{"compound": "In1 La1 Sn1 Y1", "space_group": "Amm2", "method": "r2SCAN meta-GGA", "cell volume per atom [A^3/atom]": 30.4}
{"compound": "Cr2B", "space_group": "Pnma", "method": "r2SCAN meta-GGA", "cell volume per atom [A^3/atom]": 9.5, "lab value": "Cr2B (I4/mcm): volume 9.67 Å³/atom (diffraction)"}
{"compound": "Ga1 Ni9 Sc2", "space_group": "P4/mmm", "system": "under biaxial strain of -2.4% in the (001) plane", "method": "r2SCAN meta-GGA", "remark": "doubtful", "cell volume per atom [A^3/atom]": 11.7}
{"compound": "Ta2TiMoSi4", "space_group": "Pmm2", "system": "+1% uniaxial strain along [010]", "method": "SevenNet-l3i5 (machine-learned potential)", "cell volume per atom [A^3/atom]": 15.6}
{"compound": "AuGeTe", "space_group": "P1", "method": "r²SCAN+rVV10", "cell volume per atom [A^3/atom]": 26.7}
{"compound": "ordered Ge0.5Si2.5N4", "space_group": "F-43m", "system": "uniaxially strained by +0.8% along [111]", "method": "PET-OMat-S (machine-learned potential)", "cell volume per atom [A^3/atom]": 8.8}
{"compound": "F1 La1 Sn1", "space_group": "P4/nmm", "method": "r2SCAN meta-GGA", "cell volume per atom [A^3/atom]": 25.2}
{"compound": "S5 Se1 Sn2 Zr1", "space_group": "P3m1", "method": "DFT-LDA", "cell volume per atom [A^3/atom]": 22.0}
{"compound": "Cl6 K1 Li1 Sn1", "space_group": "P-31c", "method": "r²SCAN+rVV10", "cell volume per atom [A^3/atom]": 27.1}
{"compound": "Al6 O12 W1", "space_group": "R-3", "system": "at 2 GPa", "method": "MACE-MPA-0 (machine-learned potential)", "cell volume per atom [A^3/atom]": 9.3}
{"compound": "Hf2 Ru1 Si2", "space_group": "P4/mbm", "method": "r2SCAN meta-GGA", "cell volume per atom [A^3/atom]": 16.2}
{"compound": "CaVF5", "space_group": "C2/c", "method": "r²SCAN+U", "cell volume per atom [A^3/atom]": 14.5}
{"compound": "In1 Mo1 O3", "space_group": "P-1", "method": "r2SCAN meta-GGA", "cell volume per atom [A^3/atom]": 12.7}
{"compound": "B2 Rh1 Sc3", "space_group": "Pnma", "method": "r2SCAN meta-GGA", "cell volume per atom [A^3/atom]": 15.8}
{"compound": "alpha-mercury sulfide", "method": "r²SCAN+rVV10", "cell volume per atom [A^3/atom]": 23.8, "lab value": "volume 23.55 Å³/atom (diffraction)"}
{"compound": "Ca3Ga2N4", "space_group": "C2/c", "method": "r2SCAN meta-GGA", "cell volume per atom [A^3/atom]": 13.6}